Calculated properties

Task: estimate the LDA result for AlBN2 (Cm) (+1% biaxial strain in the (001) plane).
Answer: atomic volume 8.9 Å³ per atom

Task: estimate the r2SCAN+rVV10 result for Y5IrTe4 (R-3m).
Answer: atomic volume 28.1 Å³ per atom

Q: What does r²SCAN give for ordered Ba1.5Sr0.5Pt (P-3m1)?
A: The atomic volume is 44.4 Å³ per atom.

Q: What does PBE give for AcIr2BeB (Fdd2)?
A: The atomic volume is 16.8 Å³ per atom.

Q: What does r2SCAN+rVV10 give for NbMoO5Cl (Pm)?
A: The atomic volume is 15.6 Å³ per atom.

Task: estimate the PW91 result for CsNbF6 (R-3).
Answer: atomic volume 19.3 Å³ per atom
In the lab, it shows a volume of 18.22 Å³/atom (diffraction).

Q: What does HSE06 give for SrLu2O2F4 (P-3m1)?
A: The atomic volume is 13.6 Å³ per atom.

Task: estimate the r²SCAN result for Hg5Sn3 (Cmcm).
Answer: atomic volume 30.4 Å³ per atom

Q: What does r²SCAN give for LuIr2BeB (P4/mmm)?
A: The atomic volume is 14.3 Å³ per atom.

Task: estimate the r²SCAN result for HoCO2N (Cc).
Answer: atomic volume 11.4 Å³ per atom

Task: estimate the r²SCAN result for TaBe2B2 (I4/mmm).
Answer: atomic volume 8.6 Å³ per atom

Task: estimate the PBEsol result for antifluorite Li2Se (Fm-3m) (at 4 GPa).
Answer: atomic volume 16.2 Å³ per atom
When Li2Se (Fm-3m) at ambient pressure is measured, the volume is 18.05 Å³/atom (diffraction).